{"formula": "In4N3Sb", "sg": "No. 6", "xc": "r²SCAN+SOC", "mean atomic volume [Å3/atom]": 19.4}
{"formula": "H6SeSBr2", "sg": "No. 160", "case": "biaxial ε_∥ = +1%, (0001) plane", "xc": "HSE06+D3", "mean atomic volume [Å3/atom]": 16.4}
{"formula": "L12 VIr3", "xc": "HSE12", "mean atomic volume [Å3/atom]": 13.6, "observed": "volume 13.85 Å³/atom (diffraction)"}
{"formula": "Co7Pd intermetallic", "sg": "No. 187", "case": "biaxial ε_∥ = +1%, (10-10) plane", "xc": "MACE-MPA-0 (machine-learned potential)", "mean atomic volume [Å3/atom]": 11.7}